formula & space group & system & functional & volume [Å³/atom] & experiment \\
\hline
TiTaNb2Ge2 & P4mm & - & r²SCAN+rVV10 & 16.9 & - \\
bismuth tin telluride (Bi₂Sn₃Te₆) & R3̄m, #166 & - & r²SCAN+rVV10 & 33.2 & - \\
SiO₂ & P6₃22, #182 & uniaxially strained by +1.6% along [0001] & non-SCC DFTB (tight binding) & 14.8 & unstrained SiO2 (P3221): volume = 13.03 Å³/atom (diffraction) \\
silver iron tin selenide (AgFeSnSe₄) & Imma, #74 & +1% biaxial strain parallel to (001) & SevenNet-0 (machine-learned potential) & 23.3 & - \\
lithium silver zirconium fluoride (LiAgZrF₆) & P3̄1c, #163 & - & r2SCAN meta-GGA & 14.2 & - \\
CaAg₅In intermetallic & I4̄m2, #119 & - & r2SCAN meta-GGA & 20.2 & - \\
ordered Mg₀.₅Cd₀.₂₅Zn₀.₂₅Se & P4̄m2, #115 & - & TM & 25.7 & - \\
LaRhAu₂ intermetallic & I4/mmm, #139 & - & mBEEF & 19.3 & - \\
ScAg₃As₂O₈ & C2/m, #12 & external pressure of 4 GPa & HSE06 hybrid DFT & 13.0 & - \\
lead tin telluride (Pb₇SnTe₈) & Fm3̄m, #225 & - & r²SCAN+rVV10 & 33.9 & - \\
WAs2 & C2/m & - & DFT (PBEsol) & 16.7 & - \\
Ti₄Fe₅Ga intermetallic & P4/mmm, #123 & - & PET-OMat-S (machine-learned potential) & 12.7 & - \\